Simulation summary

Within r2SCAN, Bi2MgO4 (space group C2/m) is found to have an E_f of -1.7 eV atom⁻¹.
Within r2SCAN, Bi substituting for Ca in CaYCuSTe2 (space group Cmcm) (1 in 6) is found to have a length of lattice vector a of 4.145 Å, a lattice constant b of 14.03 Å, a lattice parameter c of 10.46 Å, an average distance from the dopant site to its 2 nearest neighbors of 2.884 Å and a relative change in mean atomic volume of 0.481 %.
A substitutional P impurity at the S site in LiZnGaS3 (space group Cm) was studied in the study of a defect (r2SCAN+rVV10, against HSE06's band edges, with one trapped carrier's self-interaction removed), where its E_f(defect) at EF = (EV + EC)/2 for the most favorable chemical potentials equals 0.45 eV.
Li2NbO3 (space group Immm) was studied in r2SCAN, where its niobium 4d density of states at the Fermi energy per eV per niobium atom equals 1.02 and its oxygen 2p density of states at the Fermi energy per eV per oxygen atom equals 0.092.
Nb2Ru5Ir (space group Amm2) was studied in HSE06, where its V/N equals 14 Å3/atom.
Within r2SCAN+rVV10, Sn-119 Mossbauer data on Cs2SnSb2S6 (space group P-3) is found to have an isomer shift at Sn nuclei (CaSnO3 or SnO2 standard) of 1.17 mm/s, a QS(Sn) of 0.11 mm/s, a principal component of the electric field gradient at the tin site of -1.28 ×10²¹ V/m² and an electric field gradient asymmetry η at the tin nucleus of 0.00.
Within WC, In2AlGaP2As2 (space group P1) (remark: doubtful: it includes the strain energy of another functional's geometry) is found to have an E_f of -0.3 eV atom⁻¹.
Sc4SnN2Se (space group P-6m2) was studied in r2SCAN, where its E_f equals -1.7 eV atom⁻¹.
Within r2SCAN+rVV10 shifted to the HSE06 gap, In2Ta3Cl9 (space group C2/m) is found to have a calculated absorption onset relative to the band gap of 0.15 eV, a photon energy hν at the 10 per micron onset of direct absorption of 1.91 eV, a coefficient of direct absorption for 589 nm light of 45 per μm and an ideal solar cell efficiency for a 0.5 μm thick absorber with direct absorption only of 18.1 %.
AgCuAl2Te4 (space group I-42m) was studied in HISS, where its lowest q = 0 optical phonon frequency ν_opt (minus sign if imaginary) equals 54.57 cm^-1.
Within r2SCAN+rVV10, Pd2Si(11-21) deposited on Li2CN2(101) is found to have a shortest nearest-neighbour distance across the interface of 1.95 Å and an interfacial dipole of 2.60 eV.
Within r2SCAN, theta-copper dialuminide is found to have a bulk modulus B of 114 GPa. Experiment gives CuAl2 (I4/mcm) a bulk modulus of 117 GPa (powder, equation of state fit).